Calculated properties

## β-Si3N4 (P63/m), Ge on Si's site next to Si on N's site
PBE0 results
remark: Ge_Si–Si_N can rearrange into a lower defect
pair binding energy for (Ge_Si-Si_N)[+2] formed from Ge_Si[0] + Si_N[+2] (positive if bound): 1.93 eV
pair binding energy for (Ge_Si-Si_N)[-1] formed from Ge_Si[0] + Si_N[-1] (positive if bound): 2.41 eV

## Li6NBr3 (Ibca, #73), Pm substituting for Li, frac. coords [0.18, 0.14, 0.69], Wyckoff symbol 16f
r²SCAN with HSE06 band edges results
number of unpaired non-4f electrons (q = +2): 0.00
number of unpaired non-4f electrons (q = +1): 1
number of unpaired non-4f electrons (q = 0): 2
number of unpaired non-4f electrons (q = -1): 1

## Y6WO12 (R-3, #148), O diffusion via vacancies, ion charge: -2, path: the easiest
r²SCAN on a learned potential's paths results
diffusion barrier: 1.05 eV

## SiC (110) (F-43m) on top of hexagonal CrSi2 (10-10)
r²SCAN+rVV10 results
closest atomic contact across the interface: 1.93 Å

## rutile HfO2
HSE06 results
calculated minimum direct band gap: 5.63 eV
measured: HfO2 (phase not stated): smallest direct gap = 5.9 eV

## Bi3O2Se3 (I4/mmm, #139), (101)-oriented surface, terminated by Bi over O, Se and Bi, from the bulk band edges
HSE06 results
E_vac − E_VBM: 4.75 eV

## MoPd5Au2 (I4/mmm)
r2SCAN results
remark: metallic, and in good metals electrons carry most of the heat
K/μ: 2.96
longitudinal sound velocity v_L: 4.45 km/s
transverse sound velocity: 2.15 km/s
average speed of sound: 2.41 km/s
Debye temperature T_D: 288 K
lower limit of lattice thermal conductivity: 0.78 W/(m K)

## Sr2Pd (Pnma, #62), neutral Pd monovacancy, palladium chemical potential at its upper limit
r2SCAN results
ΔE_f without atomic relaxation: 1.89 eV
change in net magnetisation: 0.0 μB

## CrPt9Cu2 (P4/mmm, #123)
HSE06 results
average DOS within approximately ±0.4 eV of the Fermi level: 0.602 states/eV per atom
spin polarisation of the electronic states near the Fermi level: 5.61 %
highest spin magnetic moment among all atomic sites: 3.183 μB

## PdCoO2 (01−11) (delafossite type)/CuPd (110) interface
r²SCAN+rVV10 results
interface separation energy: 2.25 J m⁻²
metal–substrate work of adhesion W_a (not exceeding 2σ_metal): 2.25 J m⁻²
wetting angle θ: 81 deg
interfacial distance: 1.44 Å

## C16H16N2O4S (P21)
r²SCAN+rVV10 results
electron effective mass m_n* (density of states): 6.4 m_0
CB effective density of states at 300 K: 4.1e+20 cm^-3
gap to the next-higher conduction band: 0.00 eV
m_h: 5.3 m_0
hole DOS effective mass: 5.0 m_0
N_V (300 K): 2.8e+20 cm^-3

## C5H5N2NaO4 (P-1, #2)
r²SCAN+rVV10 results
K/μ: 2.66
longitudinal sound velocity v_L: 4.42 km/s
transverse sound velocity: 2.21 km/s
average speed of sound: 2.48 km/s
Debye temperature T_D: 340 K
lower limit of lattice thermal conductivity: 1.0 W/(m K)

## Mg3Au5 (Cmmm, #65)
r2SCAN results
reflectance (λ = 450 nm): 75 %
reflectance (λ = 550 nm): 81 %
reflectance (λ = 633 nm): 81 %
reflectance (λ = 650 nm): 81 %

## La2Pt4CuGa3 (P-4m2, #115)
r2SCAN results
D(E_F): 0.45 per eV per atom

## Nb5Ir4Zn (P4/mmm)
r2SCAN results
cell volume per atom: 15.9 A^3/atom

## ZnAlON (Pmc21, #26)
r2SCAN results
maximum longitudinal piezoelectric stress coefficient: 0.57 C m⁻²
largest longitudinal piezoelectric charge coefficient: 3.0 pC/N
largest shear piezoelectric strain coefficient: 6.0 pC/N
magnitude of d_h: 2.3 pC/N
largest longitudinal open-circuit electric field per unit uniaxial stress: 35.4 mV m/N
largest electromechanical coupling k_t²: 1.6 %

## YMg3Ni2 (C2/m)
r2SCAN results
ρλ product along the least favorable axis: 23.2 ×10⁻¹⁶ Ω m²

## Y2SnTe4 (C2/m, #12)
r²SCAN+SOC results
remark: The undoped crystal's own electrons and holes change the coefficient by 10 μV/K or more up to 10¹⁸ per cm³ at 600 K and up to 10¹⁹ at 900 K, and the second set's often at heavier doping and lower temperature too. Those values, of which some even have their sign reversed, hang on the gap, and on giving electrons and holes the same relaxation time. r2SCAN usually makes a gap too narrow. HSE06 gives these bands a gap of 0.77 eV
Seebeck coefficient S of the undoped material at 300 K: -340 μV K⁻¹
Seebeck coefficient S of the undoped material at 600 K: -195 μV K⁻¹
Seebeck coefficient S of the undoped material at 900 K: -142 μV K⁻¹

## YbRu3B2 (P6/mmm), (10-10) surface, ending in YbRu over B
r2SCAN results
WF: 3.77 eV

## BaSrMgF6 (P-31c, #163)
r2SCAN results
elastic tensor component C11: 95.4 GPa
elastic tensor component C12: 54.0 GPa
elastic tensor component C13: 43.4 GPa
elastic tensor component C33: 48.0 GPa
elastic tensor component C44: 31.6 GPa
elastic tensor component C15: 8.6 GPa

## CoRh2F11 (Iba2, #45)
r²SCAN+U+rVV10 results
Co 3d partial density of states at the Fermi level per eV per Co atom: 0.29
Rh 4d partial density of states at the Fermi level per eV per Rh atom: 2.18
F 2p partial density of states at the Fermi level per eV per F atom: 0.29

## KCu3SSe (P3m1, #156)
MS0 results
calculated min. direct gap: 1.546 eV

## ZrO2 (001) (baddeleyite structure)/Co (0001) interface
r²SCAN+rVV10 with HSE06 band edges results
Schottky barrier height for electrons: 1.41 eV

## ScAlTe3 (Ama2)
r²SCAN+rVV10 results
electric field gradient V_zz at Sc: -1.06 ×10²¹ V/m²
EFG asymmetry (Sc): 0.82
magnitude of the Sc quadrupole coupling constant: 5.62 MHz
maximum scandium nuclear quadrupole resonance (NQR) frequency: 1.12 MHz
electric field gradient V_zz at Al: -0.67 ×10²¹ V/m²
EFG asymmetry (Al): 0.51

## 6H-perovskite Ba3CeRu2O9
HSE06 results
calculated minimum direct band gap: 1.58 eV

## V3BC2 (C2, #5), spin polarisation off
r2SCAN results
formation enthalpy: -0.68 eV per atom

## zinc-blende ZnTe, Mn_i migration, q = +1, unpaired electrons: 4
RPA+ on HSE06's orbitals results
remark: this method missed its lab check
migration barrier in all three dimensions: 0.48 eV

## B1 KCl
r²SCAN+rVV10 results
cell volume per atom: 30.3 A^3/atom
measured: volume = 30.94 Å³/atom (diffraction)

## Gd3Os2O10 (P-1, #2)
r2SCAN results
calculated band-gap energy: 0.00 eV

## Cd(0001) on Ti-ended Ti2SC(0001) (211 MAX structure)
r²SCAN+rVV10 results
interface separation energy: 2.67 J m⁻²
metal–substrate work of adhesion W_a (not exceeding 2σ_metal): 0.92 J m⁻²
wetting angle θ: 0 deg
interfacial distance: 2.51 Å

## C6H7IO3 (P21, #4)
r²SCAN+rVV10 results
shortest H–O bond length: 0.98 Å
shortest C–H bond length: 1.08 Å
shortest C–O bond length: 1.24 Å
C–C nearest-neighbor distance: 1.35 Å
shortest C–I bond length: 2.09 Å

## Mn(BF4)F (C2/c)
r²SCAN+U results
K/μ: 1.75
longitudinal sound velocity v_L: 3.86 km/s
transverse sound velocity: 2.20 km/s
average speed of sound: 2.44 km/s
Debye temperature T_D: 308 K
lower limit of lattice thermal conductivity: 0.83 W/(m K)